Calculated properties

At the r²SCAN level, La2Al3Sn in Pmm2, no. 25 shows a real part ε_1 of the complex permittivity for 633 nm light of 0.13 and an imaginary dielectric function ε_2(633 nm) of 15. According to r²SCAN+rVV10, palladium dioxide (PdO2) in P-3m1, no. 164 has a mass density of 6.89 g/cm³, a ΔE vs. competing phases of 32 meV atom⁻¹ and an atomization energy per atom of 3.85 eV atom⁻¹. Measurements on PdO2 (rutile, P42/mnm) find a density of 7.44 g/cm³ (powder, pycnometric). According to r²SCAN, Mg2InVO6 in R3, no. 146 has a distance between the nearest vanadium and oxygen atoms of 1.78 Å, a distance between the nearest magnesium and oxygen atoms of 1.98 Å and a distance between the nearest indium and oxygen atoms of 2.05 Å. At the r²SCAN level, Cs3KNa8(BO3)4 in Pmm2, no. 25 shows a cell volume per atom of 14.1 Å³/atom. At the r²SCAN level, La3Fe2C6 in P21/m shows a cell volume per atom of 15.0 Å³/atom. At the r²SCAN level, Ir2Si in Pnma shows a magnetic moment per atom of 0.00 μB per atom. According to r²SCAN, Ir2AuBe3 in P4/mmm, no. 123 has a density of states at the Fermi energy of 0.17 per eV per atom. According to PET-OMat-S (machine-learned potential), La4O in Pm-3m, no. 221 (-2.4% (110) biaxial strain, out-of-plane dimension fixed) has a lowest optical phonon frequency at Γ (imaginary shown as negative) of 69.79 cm^-1. According to r²SCAN+rVV10, a (001) slab of La5Si2Bi2 in Cmce, no. 64 (2 La termination above Si) has a displacement of surface lanthanum atoms away from the middle of the slab of -0.25 Å. At the r²SCAN level, ZrCuZn11 in C2/m shows a lightness (L*) of 79, a colour parameter a* of 4, a b* value of -3 and a C* value in CIELAB color space of 5. At the HSE06+SOC level, tetraindium tritelluride (In4Te3) in Pnnm, no. 58 shows a σ_cc/τ at zero doping and T = 300 K of 0.00018 ×10¹⁸ per Ω m s, a σ_cc/τ at zero doping and T = 600 K of 0.031 ×10¹⁸ per Ω m s and a σ_cc/τ at zero doping and T = 900 K of 0.25 ×10¹⁸ per Ω m s. At the r²SCAN level, Ru4AlSi3 in I4/mmm shows an unscreened intraband plasma energy of 6.19 eV, an unscreened plasma energy (minimum over polarisation directions) of 6.05 eV, a lowest plasmon energy of 1.52 eV, an energy width of the transparent range above the plasmon of 0.00 eV, an absorptance averaged over the solar spectrum in the opaque limit of 48 % and a visible light transmission (VLT) through a 10 nm film of 39 %. According to HSE06, ZrTiO4 in P-421m (+1% uniaxial strain along [001]) has a computed E_g^dir of 4.000 eV and a harmonic mean of the directional hole effective masses of 2.070 mₑ. Measurements on unstrained ZrTiO4 (alloy, Pbcn) find a band gap of 3.65 eV (diffuse reflectance at room temperature). At the r²SCAN level, lithium hydrazinium fluoroberyllate (LiBeN2H5F4) in Pna21, no. 33 shows an electron Fröhlich coupling constant of 5.66 and an average ħω_LO of 57 meV. At the strained cells' stresses (r²SCAN+rVV10) level, NaAlSn5 in P21 shows a P-wave modulus (AMSET input) of 71 GPa. According to RPBE against the same mixture relaxed again, MgIn2O4 in P4122 (compare: mixture) has a RPBE energy relative to the mixture of competing phases of 4 meV atom⁻¹. At the r²SCAN+rVV10 level, Mo3Te2SSe3 in Cm, no. 8 shows a ΔH_f of -0.65 eV atom⁻¹. At the r²SCAN level, Sc2AlB2 in Cmmm, no. 65 shows a ΔH_f of -0.69 eV atom⁻¹. At the r²SCAN level, Sr2PdAuIn4 in Amm2, no. 38 shows an In 5p electron count per atom (filled states) of 2.4 and a mean energy of the filled indium 5p states measured from the Fermi level of -2.55 eV. At the r²SCAN and r²SCAN+rVV10 level, Sr3Ga2As4 in C2/c, no. 15 shows a low-frequency dielectric constant of 17.0. According to r²SCAN+SOC, p-type carriers in BaCa6V4O17 in R-3m, no. 166 (remark: The holes are so heavy that they may hop rather than move in bands, which the calculation assumes) has a Seebeck coefficient α for a doping density of 1e+18/cm³ at 600 K of 784 uV/K, a Seebeck coefficient α for a doping density of 1e+19/cm³ at 600 K of 585 uV/K, a Seebeck coefficient α for a doping density of 1e+20/cm³ at 600 K of 386 uV/K and a Seebeck coefficient α for a doping density of 1e+21/cm³ at 600 K of 181 uV/K. At the r²SCAN+U level, copper manganite (CuMn2O4) in Imma, no. 74 shows a Cu 3d electron count per atom (filled states) of 9.7, a mean energy of the filled copper 3d states measured from the Fermi level of -1.68 eV, a Mn 3d electron count per atom (filled states) of 4.9, a mean energy of the filled manganese 3d states measured from the Fermi level of -4.94 eV, an O 2p electron count per atom (filled states) of 5.0 and a mean energy of the filled oxygen 2p states measured from the Fermi level of -4.91 eV. At the r²SCAN level, BaSc(AsO4)2 in C2/m, no. 12 shows an As 4p electron count per atom (filled states) of 1.1, a barycentre of the filled part of the As 4p band referenced to the valence band edge E_v of -4.42 eV, an O 2p electron count per atom (filled states) of 5.0 and a barycentre of the filled part of the O 2p band referenced to the valence band edge E_v of -2.13 eV. According to r²SCAN, TaNi5 in C2/m, no. 12 has a lowest optical phonon frequency at Γ (imaginary shown as negative) of 146.8 cm^-1.